As2Br2SSe in Pm, monoclinic; r2SCAN+D3(BJ); calculated band-gap energy: 1.3 eV
KSbO3-type Ir3La3O11; r²SCAN; calculated band-gap energy: 0.0 eV; vs experiment: band gap 0.04 eV (single crystal, thermal activation of resistivity)
C4H10Se in P21, monoclinic, at 1 GPa; DD-r2SCANH; calculated band-gap energy: 6.2 eV
F2Ni2OSe2Sr2 in I4/mmm, tetragonal, at 12 GPa; HSE; calculated band-gap energy: 0.0 eV
Ni3Sn4 in C2/m, monoclinic; r²SCAN; calculated band-gap energy: 0.0 eV; vs experiment: band gap 0 eV (metallic, no gap)
BaPt9Sr2 in R-3m, rhombohedral; r²SCAN; calculated band-gap energy: 0.0 eV
ordered Mg0.25Zn0.75S0.75Se0.25 in P3m1, trigonal, on the lattice of CdZn3S3Se; HSE; calculated band-gap energy: 2.7 eV
AsO12Pu3Rb2 in P-1, triclinic; r2SCAN+U; calculated band-gap energy: 0.9 eV
Ge3N4W in P63/mmc, hexagonal; r²SCAN; calculated band-gap energy: 0.0 eV
Ga2InP3 in I-4m2, tetragonal, -1.2% biaxial strain in the (001) plane; GGA-PBEsol; calculated band-gap energy: 1.2 eV
Ca2MgSe4Y in P2/m, monoclinic; r²SCAN; calculated band-gap energy: 0.0 eV
CdSSe5Zn5 in Cm, monoclinic, +3.6% shear strain between [001] and [010]; HSE; calculated band-gap energy: 2.4 eV